Within r2SCAN+D4, GaSeI (#160) is found to have a calculated band-gap energy of 0.4 eV.
Au3GeP7 (#11) was studied in HSE06, where its calculated band-gap energy equals 0.0 eV.
Ta2HfMoP4 (#156) was studied in PBEsol, where its calculated band-gap energy equals 0.0 eV.
Within r2SCAN, Cs2SrTe2 (#72) (without spin polarization) is found to have a calculated band-gap energy of 2.5 eV.
Within WC, AgZnGa6 (#123) is found to have a calculated band-gap energy of 0.0 eV.
Within HSE06, BaPbTe2 (R-3m) (on the lattice of SrPbTe2) is found to have a calculated band-gap energy of 2.2 eV.
When InAs (F-43m) is measured, the band gap is 0.41 eV (12 K, photoluminescence). ZB indium arsenide (after r2SCAN+rVV10 structural relaxation) was studied in LC-ωPBE, where its calculated band-gap energy equals 4.5 eV.
Mg2Pd3Sb (#12) was studied in r2SCAN, where its calculated band-gap energy equals 0.0 eV.
ScAgSe2 (P-421m) was studied in PBEsol, where its calculated band-gap energy equals 0.6 eV.
AuAsSe (#29) was studied in r2SCAN+rVV10, where its calculated band-gap energy equals 0.4 eV.
Within HSE06, Co5Mn3O16 (#8) is found to have a calculated band-gap energy of 2.1 eV.
Experiment gives Al4SiC4 (hexagonal wurtzite-type Al4SiC4, P63mc) a band gap of 2.5 eV (phase modulated spectroscopic ellipsometry). Al4SiC4 (Pnma) was studied in GW (G0W0@r2SCAN), where its calculated band-gap energy equals 2.3 eV.
InAl2NAs2 (Imm2) (on the lattice of InAl2NP2) was studied in HSE06, where its calculated band-gap energy equals 1.0 eV.
HfTi2SiC4 (P3m1) was studied in PBEsol, where its calculated band-gap energy equals 0.6 eV.
In the lab, TaP (I41md) shows a band gap of 0 eV (metallic, no gap). Within r2SCAN, TaP (P-6m2) is found to have a calculated band-gap energy of 0.0 eV.
CaNbO3 (Imma) was studied in HSE06, where its calculated band-gap energy equals 0.0 eV.
Within r2SCAN, MnFe2Pd (P4/mmm) is found to have a calculated band-gap energy of 0.0 eV.
Within LDA, HgMoIr2 (#123) is found to have a calculated band-gap energy of 0.0 eV.
Within rMS-RPBEl, TiZn3 (#194) is found to have a calculated band-gap energy of 0.0 eV.
TaMoC (#129) was studied in r2SCAN, where its calculated band-gap energy equals 0.0 eV.
Within HSE06, Pb4CdTe5 (#12) (at a pressure of 3 GPa) is found to have a calculated band-gap energy of 0.6 eV.
lithium iron arsenate (#24) was studied in r2SCAN+U, where its calculated band-gap energy equals 2.3 eV.
Hf2Al (P-62m) (on the lattice of Ti2Al) was studied in HSE06, where its calculated band-gap energy equals 0.0 eV.
When bulk U2Rh2In (P4/mbm) is measured, the band gap is 0 eV (a metal, no gap). The (100) surface of U2Rh2In (P4/mbm) (3.8 Å film) was studied in r2SCAN, where its calculated band-gap energy equals 0.0 eV.
Within HSE06, Fr3KCd2F9 (P-3m1) is found to have a calculated band-gap energy of 0.0 eV.
Within HSE06, CuCoAs2O7 (#1) is found to have a calculated band-gap energy of 2.7 eV.
Within sX-LDA, Cs2HfBr5I (#107) ((110) in-plane biaxial strain of +1%) is found to have a calculated band-gap energy of 3.3 eV.
C4H4N2O3 (#14) was studied in HSE06, where its calculated band-gap energy equals 5.4 eV.
Nb6Cr5Ni (Immm) (-3.6% uniaxial strain along [001]) was studied in r2SCAN, where its calculated band-gap energy equals 0.0 eV.
Eu3O4Br (#63) was studied in HSE06, where its calculated band-gap energy equals 3.0 eV.
Within HSE06, Cd2SnGeN4 (#82) is found to have a calculated band-gap energy of 1.2 eV.
Within DD-RSH-CAM, WTeO6 (#148) is found to have a calculated band-gap energy of 4.3 eV.